First-principles data

hybrid DFT (HSE06) run on La3AsTe2 (C2/m) finished: computed band-gap energy (incl. SOC) = 0.00 eV
DFT (r2SCAN) run on Ta2Co5AlB2 (P4/mbm) finished: computed band-gap energy (incl. SOC) = 0.00 eV
HSEsol run on Ca5Ag12CdTe12 (No. 12) finished: computed band-gap energy (incl. SOC) = 0.94 eV, calculated density = 6.59 g/cm³, decomposition energy (negative if stable) = 15 meV atom⁻¹
hybrid DFT (HSE06) run on Cs3Rb4KF8 (R-3m) finished: computed band-gap energy (incl. SOC) = 7.34 eV
hybrid DFT (HSE06) run on Hg3SbBr (No. 167) finished: computed band-gap energy (incl. SOC) = 0.00 eV
hybrid DFT (HSE06) run on Nb2CSb2 (No. 166) finished: computed band-gap energy (incl. SOC) = 0.00 eV
DFT (r2SCAN) run on HfNiAuAl (No. 164) finished: computed band-gap energy (incl. SOC) = 0.00 eV
DFT (r2SCAN) run on Gd3Mg2Au3Al (No. 38) finished: computed band-gap energy (incl. SOC) = 0.00 eV
DFT (r2SCAN) run on Cs4AcPa3O12 (No. 229) finished: computed band-gap energy (incl. SOC) = 0.00 eV
DFT (r2SCAN) run on La2Ir2Cu (No. 15) finished: computed band-gap energy (incl. SOC) = 0.00 eV
r2SCAN+rVV10 run on Rb2Np2S5 (Cmce) finished: computed band-gap energy (incl. SOC) = 0.00 eV
DFT (r2SCAN) run on CeOsGe3 (No. 107) finished: computed band-gap energy (incl. SOC) = 0.00 eV
DFT (r2SCAN) run on InSn3 (No. 187) finished: computed band-gap energy (incl. SOC) = 0.00 eV
hybrid DFT (HSE06) run on (GaxLu1−x)2O3 (x = 0.9375) (No. 12), random mixed crystal finished: computed band-gap energy (incl. SOC) = 4.10 eV, computed lowest direct bandgap = 4.29 eV
DFT (r2SCAN) run on Mn2Pd2PtAu2 (C2/m) finished: computed band-gap energy (incl. SOC) = 0.00 eV
DFT (r2SCAN) run on CrRh3Ir2 (No. 11) finished: computed band-gap energy (incl. SOC) = 0.00 eV
hybrid DFT (HSE06) run on MoSSe (No. 160), random mixed crystal finished: computed band-gap energy (incl. SOC) = 1.43 eV, computed lowest direct bandgap = 2.01 eV, computed bowing parameter b of the energy gap = -0.03 eV [expt.: MoSSe (P3m1): band gap 1.96 eV (film, 1 layer, 13 K, scanning tunnelling spectroscopy)]
DFT (r2SCAN) run on La2TaPt4Ge3 (No. 115) finished: computed band-gap energy (incl. SOC) = 0.00 eV
DFT (r2SCAN) run on Au6GaAl (No. 139) finished: computed band-gap energy (incl. SOC) = 0.00 eV
hybrid DFT (HSE06) run on EuAl2S4 (europium thioaluminate) (No. 66) finished: computed band-gap energy (incl. SOC) = 2.91 eV
r2SCAN+rVV10 run on La2MgSb2 (No. 127) finished: computed band-gap energy (incl. SOC) = 0.00 eV
r2SCAN+rVV10 run on Sn2SeS (No. 166) finished: computed band-gap energy (incl. SOC) = 0.17 eV